compound; space group; system; theory; calculated bandgap [eV]; lab value
Ti4FeCoPd3Sn4; P4_2mc; -; r2SCAN; 0.0; -
PbLa2TiO6; R-3; -; r²SCAN+rVV10; 2.3; -
LiIn2S3Br; R-3m; -; HSE06; 2.7; -
GeS; Amm2; -; r²SCAN+rVV10; 0.0; GeS (Pnma): band gap 1.59 eV (single crystal, room-temperature absorption)
Cu2Au6Ge; C2/m; -; HSE06; 0.0; -
SrCaNBr; P-3m1; -; HSE06; 3.2; -
Bi2S3; C2/m; -; SCAN; 0.9; Bi2S3 (phase not stated): band gap 1.3 eV (direct, approximate)
Ba7LaTa15TcO48; P3; -; PBE0; 4.6; -
Ni3P2; P-4m2; on the lattice of Rh3P2; HSEsol+SOC; 0.0; -
wurtzite BAs; P6_3mc; external pressure of 8 GPa; HSE06; 1.8; BAs (cubic (zinc blende), F-43m) at ambient pressure: band gap 1.82 eV (single crystal, 300 K, UV-visible absorption)
Ti4CSb2(001) surface; I4/mmm; 21.0 Å thin film; LDA; 0.0; -
GaAl6NAs6; Cm; +2.4% axial strain in the [100] direction; HSE06; 0.9; -